Computed values

Q: What does hybrid DFT (HSE06) give for AgCu2AsS4 in Pmn2_1, orthorhombic?
A: The theoretical least direct gap is 1.28 eV.

Q: What does hybrid DFT (HSE06) give for Lu3AuO6 in P-1, triclinic?
A: The theoretical least direct gap is 3.63 eV, the theoretical band gap with spin-orbit coupling is 3.55 eV and the theoretical least direct gap with spin-orbit coupling is 3.66 eV.

Q: What does hybrid DFT (HSE06) give for Na2Sc2ZrSe6 in C2/m, monoclinic?
A: The theoretical least direct gap is 2.55 eV, the theoretical band gap with spin-orbit coupling is 1.58 eV and the theoretical least direct gap with spin-orbit coupling is 2.36 eV.

Task: estimate the DFT (r2SCAN) result for Cs4PdGe2O7 in P-1.
Answer: theoretical least direct gap 2.46 eV

Task: estimate the GW (G0W0@r2SCAN) result for ZrCuSiAs-type LaZnAsO.
Answer: theoretical least direct gap 1.61 eV, quasiparticle weight at valence top 0.78, quasiparticle weight at conduction bottom 0.80, theoretical band gap with spin-orbit coupling 1.51 eV and theoretical least direct gap with spin-orbit coupling 1.51 eV
In experiments on LaZnAsO (P4/nmm), the band gap is 1.5 eV (tetragonal ZrCuSiAs-type, quoted from earlier work).

Q: What does DFT (r2SCAN) give for Ba2NbVRe2O14 in R3, rhombohedral?
A: The theoretical least direct gap is 3.25 eV.

Task: estimate the hybrid DFT (HSE06) result for CsPm(SO4)2 in P-3, trigonal (remark: 4f levels left out).
Answer: theoretical least direct gap 7.29 eV

Q: What does DFT (PBEsol) give for cubic perovskite CsCaCl3 in Pm-3m?
A: The theoretical least direct gap is 5.58 eV.

Task: estimate the hybrid DFT (HSE06) result for ZnMo8O10 in I4_1, tetragonal.
Answer: theoretical least direct gap 0.85 eV

Q: What does hybrid DFT (HSE06) give for Ag4(SeO4)I2 in Pna2_1, orthorhombic?
A: The theoretical least direct gap is 2.11 eV, the theoretical band gap with spin-orbit coupling is 2.04 eV and the theoretical least direct gap with spin-orbit coupling is 2.05 eV.

Task: estimate the hybrid DFT (HSE06) result for chalcopyrite AgGaSe2 in I-42d.
Answer: theoretical least direct gap 1.43 eV
Experimentally, it has a band gap of 1.8 eV (chalcopyrite, 298 K).

Q: What does r2SCAN+U+rVV10 give for Cr3SBr4Cl3 in P3m1?
A: The theoretical least direct gap is 1.87 eV.